Experiment gives CsI (CsCl type, Pm-3m, Z = 1) a volume of the conventional unit cell of 95 Å³.

Experiments find that HgBa2Ca3Cu4O10 (Hg-1234, P4/mmm, 20 atoms per cell, Hg site occupancy 0.79) has a volume of the conventional unit cell of 281 Å³.

Experiments find that CuInTe2 (I-42d, 16 atoms per cell, experimental value quoted from Hahn et al.) has a volume of the conventional unit cell of 468 Å³.

Experiments find that K4VP2S9 (Pna21, 64 atoms per cell, 180 K, diffraction) has a volume of the conventional unit cell of 1680 Å³.

Experiments find that IrSbSe (pyrite type, P213, 12 atoms per cell, 298 K, ordered) has a volume of the conventional unit cell of 236 Å³.

Experiment gives Ni2NbGa (Cu2MnAl type, Fm-3m, 16 atoms per cell) a volume of the conventional unit cell of 212 Å³.

Experiment gives Rb2SnO2 (P212121, Z = 4, diffraction) a volume of the conventional unit cell of 482 Å³.

Experiments find that C6H5O4N2F (Pc, Z = 2, 298 K, diffraction) has a volume of the conventional unit cell of 393 Å³.